Simulation summary

Q: What does rVV10 give for Li2GeO3 [Cmc21]?
A: The bulk modulus is 74 GPa.

Q: What does DFT (LDA) give for Cr3C2 [Pnma]?
A: The bulk modulus is 370 GPa.
Measurements on it find a bulk modulus of 319 GPa (polycrystal, ultrasonic interferometry).

Q: What does DFT-r2SCAN give for InAl2N3 [P63mc]?
A: The bulk modulus is 180 GPa.

Q: What does DFT-r2SCAN give for AgBPdPt2 [P4/mmm, #123]?
A: The bulk modulus is 187 GPa.

Q: What does DFT-r2SCAN give for Y5Rh4Ge10 [P4/mbm]?
A: The bulk modulus is 116 GPa.

Task: estimate the r2SCAN+U result for cobalt orthosilicate [Imma, #74].
Answer: bulk modulus 191 GPa
In experiments on Co2SiO4 (γ (spinel), Fd-3m), the bulk modulus is 210 GPa (298 K, fitted together with K' = 3.1).

Task: estimate the DFT-PBEsol result for V4Cr2Mn3 [P-3m1].
Answer: bulk modulus 258 GPa

Task: estimate the DFT-r2SCAN result for Y5Rh4Zn [P4/mmm].
Answer: bulk modulus 102 GPa

Q: What does r2SCAN+rVV10 give for HfSn2 [Fddd, #70]?
A: The bulk modulus is 101 GPa.

Q: What does DFT-PBEsol give for Ge5MoRh4 [P4/mmm]?
A: The bulk modulus is 202 GPa.

Task: estimate the DFT-r2SCAN result for MnZr2Se4 [C2/m].
Answer: bulk modulus 63 GPa

Task: estimate the DFT-PBEsol result for Cd5OSe4 [I-4m2].
Answer: bulk modulus 59 GPa

Task: estimate the MACE-MPA-0 (machine-learned potential) result for HgMg2SeTe2 [Cm, #8].
Answer: bulk modulus 36 GPa

Q: What does DFT-r2SCAN give for CuGa3La2Pd4 [P-4m2, #115]?
A: The bulk modulus is 107 GPa.

Q: What does DFT-r2SCAN give for Au2CuGe [P4/mmm, #123]?
A: The bulk modulus is 126 GPa.

Task: estimate the r2SCAN+rVV10 result for zirconium monofluoride [R-3m, #166].
Answer: bulk modulus 62 GPa

Task: estimate the DFT-r2SCAN result for ordered Mg0.75Zn0.25Te [I-42m, #121].
Answer: bulk modulus 40 GPa

Task: estimate the DFT-r2SCAN result for Ca2Ag4InSn3 [P-4m2].
Answer: bulk modulus 58 GPa

Q: What does DFT-r2SCAN give for Dy2Tl [Pmmn, #59]?
A: The bulk modulus is 59 GPa.

Task: estimate the r2SCAN+rVV10 result for AlLa6Se5 [C2/m, #12].
Answer: bulk modulus 67 GPa

Task: estimate the DFT-r2SCAN result for Al3PdSr2 [R-3m, #166].
Answer: bulk modulus 61 GPa

Q: What does r2SCAN+rVV10 give for Nd3MnBi5 [P63/mcm]?
A: The bulk modulus is 60 GPa.

Task: estimate the DFT-r2SCAN result for yttrium scandium aluminum garnet [Ia-3d, #230].
Answer: bulk modulus 171 GPa

Task: estimate the r2SCAN+U result for GaO3V [P-1, #2].
Answer: bulk modulus 176 GPa